Computed values

[r2SCAN meta-GGA] AlRu (space group P63/mmc, no. 194), in the AlCu lattice: second-order elastic constant C13 = 163.2 GPa, second-order elastic constant C33 = 398.7 GPa, second-order elastic constant C44 = 108.4 GPa, Poisson's ratio from the Hill-averaged bulk and shear moduli = 0.299, polycrystalline longitudinal sound velocity = 7.145 km/s, polycrystalline transverse sound velocity = 3.826 km/s [experimental value: unstrained AlRu (Pm-3m): Poisson's ratio 0.28 (polycrystal, experimental column of Table 8)]
[r2SCAN meta-GGA] Cu2RhPt (space group P4mm): second-order elastic constant C13 = 184.6 GPa, second-order elastic constant C33 = 227.3 GPa, second-order elastic constant C44 = 115.4 GPa, ħω_p (directional average) = 5.518 eV, ab-plane unscreened plasma frequency = 5.955 eV, c-axis unscreened plasma energy = 4.518 eV